## AmNa8O18Si6 (R-3m)
HSE06 results
calculated band-gap energy: 2.86 eV

## La2PdZn (Amm2)
LDA results
calculated band-gap energy: 0.00 eV

## InNTi2 MAX phase
HSE06 results
calculated band-gap energy: 0.00 eV
measured: band gap = 0 eV (Cr2AlC type, a metal, no gap)

## I3La3Pb (I4132)
HSE06 results
calculated band-gap energy: 0.00 eV

## NbPbRh (F-43m)
DD-PBE0 results
calculated band-gap energy: 0.96 eV

## Y2Ag7O2Br7Cl2 (I4/mmm)
r2SCAN results
calculated band-gap energy: 1.24 eV

## C8H9NTe (P-1)
HSE06+D3 results
calculated band-gap energy: 2.54 eV

## O3Sr (Aea2)
HSE06 results
calculated band-gap energy: 4.40 eV

## Eu2Ir3Rh (R-3m)
HSE06 results
calculated band-gap energy: 0.00 eV

## BeCdSSe (Pmm2)
HSE06 results
calculated band-gap energy: 2.54 eV

## BaAg6Se4 (P-6m2)
HSE06 results
calculated band-gap energy: 0.00 eV

## GeOsReV (F-43m)
r2SCAN results
calculated band-gap energy: 0.00 eV

## AlAuSiTe4 (I-4)
HSE06+D3 results
calculated band-gap energy: 1.17 eV

## zinc-blende magnesium selenide (F-43m), +1.2% biaxial strain in the (111) plane
DD-RSH-CAM results
calculated band-gap energy: 4.12 eV
measured: unstrained MgSe (zinc blende, F-43m): band gap = 4.05 eV (300 K)

## Tl2LaCeSe4 (P2/m)
HSE06 results
calculated band-gap energy: 2.02 eV

## Br2Cl4Rb2Ti (I4/mmm)
HSE06 results
calculated band-gap energy: 3.00 eV

## B8 magnesium telluride, +2% uniaxial strain along [11-20]
MN12-L results
calculated band-gap energy: 1.76 eV
measured: unstrained MgTe (zincblende, F-43m): band gap = 3.4 eV (direct, low temperature)

## GaGeIrPtTa2 (R3m)
DD-RSH-CAM with spin-orbit coupling results
calculated band-gap energy: 1.28 eV

## LiLaF4 (I41/a)
r2SCAN results
calculated band-gap energy: 7.56 eV

## ordered Sr0.5Ca0.5AgAs (P-3m1)
HSE06 results
calculated band-gap energy: 0.38 eV

## ordered Ga0.5Al0.5P0.75Sb0.25 (R3m), +6.75% shear strain between [0001] and [1-100]
evGW@r2SCAN results
calculated band-gap energy: 1.20 eV

## Li3USn2Se6 (C2/m)
HSE06 results
calculated band-gap energy: 1.07 eV

## AlGa2N3 (Imm2)
HSE06 results
calculated band-gap energy: 3.77 eV
measured: AlGa2N3 (alloy, P63mc): band gap = 4.09 eV (film, photoluminescence peak)

## Cs2I6U (P-3m1)
HSE06 results
calculated band-gap energy: 2.37 eV